{"formula": "Co8Si", "sg": "I4/mmm", "xc": "r2SCAN", "volume [Å³ per atom]": 10.8}
{"formula": "LaMg2As2", "sg": "P-3m1", "xc": "r2SCAN", "volume [Å³ per atom]": 24.1}
{"formula": "SnInNi", "sg": "Ima2", "xc": "r2SCAN", "volume [Å³ per atom]": 18.4}
{"formula": "Sc2RuZn", "sg": "P4/mmm", "xc": "r2SCAN", "volume [Å³ per atom]": 17.5}
{"formula": "Ni2Mg3", "sg": "P4/mbm", "xc": "r2SCAN", "volume [Å³ per atom]": 16.0}
{"formula": "Fe7Co", "sg": "R-3m", "xc": "SevenNet-0 (machine-learned potential)", "volume [Å³ per atom]": 11.5}
{"formula": "BiPb", "sg": "P-6m2", "xc": "r2SCAN", "volume [Å³ per atom]": 31.3}
{"formula": "In2Co", "sg": "I4/mcm", "xc": "r2SCAN", "remark": "doubtful", "volume [Å³ per atom]": 19.2, "expt.": "In2Co (Fddd): volume = 18.46 Å³/atom (diffraction)"}